Computed values

VO2(IO3) (P2) | r2SCAN+D4 | volume: 14 Å³/atom
Ca2Ag2SiO5 (P-1) | r²SCAN | volume: 16 Å³/atom
Ba3GeO5 (P-43m) | GGA-PBEsol | volume: 19 Å³/atom
Sc2CrIr5B2 (P4/mbm) | r²SCAN | volume: 13 Å³/atom
TaIr2Co (Ama2) | r²SCAN | volume: 14 Å³/atom
Ti5Co3 (P4/mmm) | PET-OMat-S (machine-learned potential) | volume: 14 Å³/atom
Sc4NiPt3 (Pmmm) | r²SCAN | volume: 17 Å³/atom
Na5CuSbAs (R3m) | GGA-PBEsol | volume: 24 Å³/atom
MgBe2ZnS4 (P-42m), +1% biaxial strain parallel to (001) | HSE | volume: 18 Å³/atom
In5Bi2Te (I4/mcm) | r2SCAN+rVV10 | volume: 28 Å³/atom
CsPuO4 (P21/c) | r²SCAN | volume: 18 Å³/atom
Y2Cl3 (C2/m) | r2SCAN+rVV10 | volume: 26 Å³/atom
LaAuO (R-3m) | GGA-PBEsol | volume: 20 Å³/atom
Ag2HgSnI6 (P1) | r2SCAN+rVV10 | volume: 37 Å³/atom
GaAs (C2/m) | PET-OMAD-S (machine-learned potential) | volume: 23 Å³/atom; vs measured: GaAs (F-43m): volume = 22.59 Å³/atom (diffraction)
AlNb4Te8 (R3m) | r2SCAN+rVV10 | volume: 27 Å³/atom